Formula  Symmetry  System  expt.  Method  Result
TaOsSb  F-43m  element: Sb  -  PBEsol, harmonic  ω_upper/ω_lower for the first phonon band gap (PBEsol, 1 if none) 1; E_ZPE from PBEsol phonons 29.3 meV per atom; vibrational entropy at 298 K (PBEsol) 101.7 J/(mol K); average Sb vibrational frequency (PBEsol) 169 cm⁻¹; mean force constant of Sb (PBEsol) 222 N/m; single-axis r.m.s. vibration amplitude of antimony at 0 K calculated with the PBEsol functional 0.0305 Å
SrRhO3  Pnma  double counting: following, kelvin: 600  -  PBEsol+DMFT at 600 K  magnetic-ion character at the poorer band edge in DMFT, set to 0 if gapless or if a wide band determines the gap 0.0 %; electronic heat capacity coefficient by DMFT 24.5 mJ/(mol K²)
AlBTi3  Pm-3m  -  -  DFT-PBEsol  wavenumber of the lowest-lying optical phonon at the Brillouin zone centre (negative if imaginary) 198.0 cm⁻¹; orientation-averaged linear thermal expansion coefficient αL(300 K) 6.390 ppm/K; Grüneisen coefficient at a temperature of 300 K 1.148; isobaric heat capacity Cp at T = 300 K 105.10 J/(mol K); S(298.15 K) 115.50 J/(mol K)
HgOH2Cl2  P21  -  -  a learned potential, harmonic, on a structure that the potential relaxed and DFT didn't  ω_upper/ω_lower of the lowest phonon gap (MLIP, 1 if none) 1.11; vibrational zero-point energy calculated with a machine learning force field 128.1 meV per atom; MLIP vibrational entropy S_vib at 298 K 183.0 J/(mol K)
praseodymium aluminate (PrAlO3)  R-3c  -  -  a learned potential, quasi-harmonic to first order, at constant pressure, on a structure that the potential relaxed and DFT didn't  constant-pressure heat capacity at 300 K from a machine-learning potential 93.5 J/(mol K)
CrF6KNi  P-31c  element: Ni  -  harmonic phonons (r²SCAN+U+rVV10, with PBEsol+U's Born charges)  high-to-low edge ratio of the lowest vibrational band gap in r2SCAN with a Hubbard U correction (1 if no gap exists) 1.06; E_ZPE (r²SCAN+U) 53.7 meV per atom; r2SCAN+U vibrational entropy S_vib at 298 K 214.2 J/(mol K); harmonic lattice specific heat at T = 298 K at the r²SCAN+U level 186.3 J/(mol K); Ni-projected mean phonon frequency from r2SCAN+U 233 cm⁻¹; mean force constant of the nickel sublattice at the r²SCAN+U level 244 N/m
α-magnesium antimonide (Mg3Sb2)  -  temperature: 600  -  self-consistent phonons (a learned potential corrected by r²SCAN, on DFT's structure as the potential relaxed it when warm)  vibrational entropy at 600 K by SCPH in a potential corrected to r2SCAN 267.0 J/(mol K); lowest temperature of dynamical stability from SCPH with an r2SCAN-corrected MLIP 0.0 K
lanthanum pentanickel (LaNi5)  F-43m  double counting: fixed, kelvin: 600  LaNi5 (P6/mmm): band gap 0 eV (a metal, no gap), Sommerfeld coefficient 34.32 mJ/(mol K²) (low-temperature value)  PBEsol+DMFT at 600 K with a fixed double counting, paramagnetic  paramagnetic DMFT band gap 0.0 eV; mass enhancement m*/m from DFT+DMFT 2.1; coefficient of the T-linear electronic heat capacity per formula unit in DMFT 32.3 mJ/(mol K²); maximum persistent local magnetic moment along one axis in the paramagnetic state (DMFT) 0.6 Bohr magnetons; maximum instantaneous local moment along a single axis (DMFT) 1.05 Bohr magnetons
NaNbO2  P63/mmc  element: Nb  -  r²SCAN+rVV10, harmonic  upper bound over lower bound of the lowest forbidden phonon frequency range (DFT-r2SCAN, 1 if there is none) 1.18; zero-point energy EZP from r2SCAN phonons 68.8 meV per atom; lattice vibrational entropy (r2SCAN, T = 298 K) 63.6 J/(mol K); harmonic phonon specific heat Cph at 298 K using the r2SCAN functional 76.0 J/(mol K); centroid of the Nb-projected phonon DOS calculated with r2SCAN 284 cm⁻¹; square root of the one-axis MSD of niobium atoms at 298 K calculated with the r²SCAN functional 0.045 Å
La2O4Ti  I4/mmm  double counting: following, kelvin: 600  -  PBEsol+DMFT at 600 K  magnetic-ion character at the poorer band edge in DMFT, set to 0 if gapless or if a wide band determines the gap 0.0 %; electronic heat capacity coefficient by DMFT 21.7 mJ/(mol K²)
hcp hafnium (Hf)  -  -  linear thermal expansion coefficient 5.9 10⁻⁶/K (α (hcp), 273 to 873 K, isotropic average), Grüneisen parameter 0.98, heat capacity 6.15 cal/(mol K) (hexagonal, 298 K), standard entropy 43.56 J/(mol K) (hcp, 298.15 K)  PET-OMAD-S (machine-learned potential)  wavenumber of the lowest-lying optical phonon at the Brillouin zone centre (negative if imaginary) 76.23 cm⁻¹; orientation-averaged linear thermal expansion coefficient αL(300 K) 7.683 ppm/K; Grüneisen coefficient at a temperature of 300 K 1.167; isobaric heat capacity Cp at T = 300 K 24.69 J/(mol K); S(298.15 K) 45.84 J/(mol K)
AlB2-type titanium diboride (TiB2)  -  at 2.5 GPa  TiB2 (hexagonal, P6/mmm) at ambient pressure: standard entropy 28.5 J/(mol K) (298 K)  PET-OMAD-S (machine-learned potential)  S(298.15 K) 27.360 J/(mol K)
ordered BeTe0.5S0.5  P-4m2  -  -  DFT (LDA)  orientation-averaged linear thermal expansion coefficient αL(300 K) 6.953 ppm/K; Grüneisen coefficient at a temperature of 300 K 0.891; isobaric heat capacity Cp at T = 300 K 39.08 J/(mol K); S(298.15 K) 41.30 J/(mol K)
AlHSiSr  P3m1  temperature: 300  -  self-consistent phonons (a learned potential corrected by r²SCAN, on DFT's structure as the potential relaxed it when warm)  vibrational entropy at 300 K by SCPH in a potential corrected to r2SCAN 89.2 J/(mol K); lowest temperature of dynamical stability from SCPH with an r2SCAN-corrected MLIP 0.0 K
Gd2IMn2  P63/mmc  -  -  PET-OMat, quasi-harmonic to first order, at constant pressure (on a structure that the potential relaxed and DFT didn't)  constant-pressure heat capacity at 300 K from a machine-learning potential 124.5 J/(mol K)
CuRuTi2  P4/mmm  -  -  PET-OMAD-S (machine-learned potential)  wavenumber of the lowest-lying optical phonon at the Brillouin zone centre (negative if imaginary) 136.7 cm⁻¹; orientation-averaged linear thermal expansion coefficient αL(300 K) 11.22 ppm/K; Grüneisen coefficient at a temperature of 300 K 1.944; isobaric heat capacity Cp at T = 300 K 95.24 J/(mol K); S(298.15 K) 130.28 J/(mol K)